{"compound": "InAl2AsSb2", "space_group": "Imm2", "method": "r2SCAN meta-GGA", "formation enthalpy [eV/atom]": -0.34}
{"compound": "Ir2PdAl3", "space_group": "P4/mmm", "method": "r2SCAN meta-GGA", "electronic density of states at the Fermi level N(EF) [per eV per atom]": 0.17}
{"compound": "Mn2O3F", "space_group": "Imma", "method": "r2SCAN+U", "convex hull distance ΔE_hull [meV per atom]": 35, "density ρ [g/cc]": 4.90}
{"compound": "rock-salt RbCl", "system": "hole carriers", "method": "HSE06+SOC", "maximum S²σ/τ at 300 K [×10¹⁰ W/(m K² s)]": 23, "maximum S²σ/τ at 600 K [×10¹⁰ W/(m K² s)]": 41, "maximum S²σ/τ at 900 K [×10¹⁰ W/(m K² s)]": 42}
{"compound": "Nb6AlSnC2", "space_group": "Fm-3m", "method": "SOGGA", "formation enthalpy [eV/atom]": -0.24}
{"compound": "Ga3AlN3P", "space_group": "Ima2", "method": "HSE06 hybrid DFT", "remark": "doubtful: it includes the strain energy of another functional's geometry", "total energy with respect to the R3m-ordered phase [meV per atom]": 18.94}
{"compound": "HfFe5", "space_group": "F-43m", "system": "under uniaxial strain of +1.2% in the [110] direction", "method": "DFT-LDA", "calculated E_gap [eV]": 0.00}
{"compound": "TiTaNbW", "space_group": "F-43m", "method": "r2SCAN meta-GGA", "5d orbital population per W atom (occupied states)": 5.0, "occupied W 5d band center relative to the Fermi level [eV]": -1.93}
{"compound": "RbHgCdF6", "space_group": "F-43m", "method": "r2SCAN meta-GGA", "remark": "the magnetic order is undecided", "max. atomic moment [μB]": 0.07, "μ0M [T]": 0.02, "absolute spin polarisation at the Fermi level [%]": 0.00}
{"compound": "C11H9F2N5OS", "space_group": "P-1", "method": "r2SCAN+rVV10", "hole effective mass mh* at 22° from [010] [m0]": 11, "mh at 18° to the (100) plane normal [m0]": 26}
{"compound": "NaSn2(AsO4)3", "space_group": "R-3c", "method": "r2SCAN meta-GGA", "pressure derivative of the band gap [meV/GPa]": 84.0, "calculated band gap volume deformation potential [eV]": -8.05, "calculated slope of the minimum direct gap vs. ln(V/V0) [eV]": -8.05, "K [GPa]": 95.8}
{"compound": "Ca6SnO8", "space_group": "Fm-3m", "system": "O vacancy defect, site 24e, (x, y, z) = (0.22, 0, 0), μ limit with the lowest defect E_form", "method": "r2SCAN with HSE06 band edges", "remark": "further charges may be stable", "E_form (EF at midgap) [eV]": 1.75}
{"compound": "TiVCo", "space_group": "Cmcm", "method": "r2SCAN meta-GGA", "magnetization M [μB per atom]": 0.28}
{"compound": "3R-MoS2", "space_group": "R3m", "system": "+3% uniaxial deformation along [11-20], cell otherwise fixed", "method": "B3LYP", "calculated E_gap [eV]": 1.66}
{"compound": "chalcopyrite BeGeN2", "method": "GW (G0W0@r2SCAN)", "calculated direct gap Eg^dir [eV]": 5.06, "Z factor at the valence band edge": 0.80, "quasiparticle weight at the conduction band minimum": 0.84, "calculated band gap in the presence of spin-orbit coupling [eV]": 4.99, "calculated minimum direct band gap with spin-orbit coupling [eV]": 5.06, "experiment": "BeGeN2 (Pmc21): band gap 4.9 eV (powder, diffuse reflectance)"}
{"compound": "Y3Cu2Al", "space_group": "P4/mmm", "method": "HSE06 hybrid DFT", "calculated E_gap [eV]": 0.00}
{"compound": "ZnSiN2", "space_group": "Pmc21", "method": "HSE06 hybrid DFT", "formation enthalpy [eV/atom]": -0.80}
{"compound": "Sc3Ru3AlGe2", "space_group": "P-62m", "method": "r2SCAN meta-GGA", "real dielectric function ε1(633 nm)": 7.3, "ε″(633 nm)": 20}
{"compound": "smithsonite (ZnCO3)", "space_group": "R-3c", "method": "revPBE", "C33 [GPa]": 130, "C44 [GPa]": 29.1, "C66 [GPa]": 50.9}
{"compound": "Y2AsTe", "space_group": "P63/mmc", "method": "r2SCAN+rVV10", "unscreened Drude plasma frequency ħω_p [eV]": 3.48, "minimum Drude plasma frequency over polarization directions [eV]": 1.31, "lowest-energy plasmon [eV]": 16.04, "solar absorptance αs (opaque) [%]": 62, "VLT (10 nm film) [%]": 46, "width of the hyperbolic region [eV]": 0.61}
{"compound": "BaYCuSe3", "space_group": "Cmcm", "method": "HSE06 hybrid DFT", "optical dielectric constant": 6.37, "refractive index": 2.52, "n_max − n_min": 0.135, "sub-bandgap reflectance": 0.187, "αel [Å³ per formula unit]": 23.4}
{"compound": "Zn2NiSeO6", "space_group": "C2/c", "system": "temperature: 600 K", "method": "r2SCAN+U", "lattice component of thermal conductivity (κl) [W/(m K)]": 5.4, "lattice thermal conductivity κ_pure of isotopically pure material [W/(m K)]": 5.4, "κL at 100 nm grain size [W/(m K)]": 3.5, "lattice component of thermal diffusivity [mm²/s]": 1.5, "constant-volume volumetric heat capacity ρc_v [MJ/(m³ K)]": 3.62, "heat-capacity-weighted anharmonic phonon linewidth as a percentage of frequency": 3.6}
{"compound": "Zr2Ir2Au", "space_group": "P4/mbm", "method": "r2SCAN meta-GGA", "principal EFG component Vzz at the Zr site [×10²¹ V/m²]": 7.78, "EFG asymmetry parameter η at the Zr site": 0.47, "absolute value of eQV_zz/h at the zirconium nucleus [MHz]": 33.1, "highest nuclear quadrupole resonance frequency of zirconium [MHz]": 9.56}
{"compound": "HfZr2NiIr2Al3", "space_group": "Amm2", "method": "r2SCAN meta-GGA", "average QTAIM charge of Hf [e]": 1.69, "average QTAIM charge of Zr [e]": 1.65, "average QTAIM charge of Ni [e]": -3.05, "average QTAIM charge of Ir [e]": -3.01, "average QTAIM charge of Al [e]": 1.37}
{"compound": "LuInTa2O8", "space_group": "Cm", "method": "DFT-LDA", "remark": "doubtful: it includes the strain energy of another functional's geometry", "formation enthalpy [eV/atom]": -3.10}
{"compound": "TaPt6Sn", "space_group": "P4/mmm", "system": "constrained to the TaPt6Ga lattice", "method": "r2SCAN meta-GGA", "⟨dNN⟩ [Å]": 2.745, "average nearest-neighbor distance at the 12-coordinate Sn site [Å]": 2.827}
{"compound": "SnGe3Cl8", "space_group": "P1", "system": "Mössbauer signal from 119Sn nuclei", "method": "r2SCAN+rVV10", "chemical isomer shift of tin relative to SnO2 or CaSnO3 [mm/s]": 3.85, "tin quadrupole splitting Δ [mm/s]": 1.45, "principal EFG component Vzz at the Sn site [×10²¹ V/m²]": -17.2, "EFG asymmetry parameter η at the Sn site": 0.29}
{"compound": "Mg2(CH2O2N)(BO3)", "space_group": "P21", "system": "(11-1) surface", "method": "r2SCAN+rVV10", "surface energy per unit area [J m⁻²]": 0.72}
{"compound": "Zn6Ga2Al", "space_group": "P-1", "method": "r2SCAN meta-GGA", "C_abs/V of a small sphere in water (400–700 nm) [μm²/μm³]": 4.6, "C_abs/V of a small sphere in water (700–1350 nm) [μm²/μm³]": 1.1}
{"compound": "Ti3InO", "space_group": "Imma", "method": "r2SCAN meta-GGA", "average volume per atom [Å³ per atom]": 15.0}
{"compound": "SrIrGaAl3", "space_group": "Pmma", "method": "r2SCAN meta-GGA", "unscreened Drude plasma frequency ħω_p [eV]": 3.97, "minimum Drude plasma frequency over polarization directions [eV]": 3.11, "lowest-energy plasmon [eV]": 14.32, "solar absorptance αs (opaque) [%]": 49, "VLT (10 nm film) [%]": 16, "width of the hyperbolic region [eV]": 0.00}
{"compound": "GdPt4In", "space_group": "F-43m", "method": "r2SCAN meta-GGA", "logarithmic volume derivative of the magnetic moment": 0.04, "K [GPa]": 176}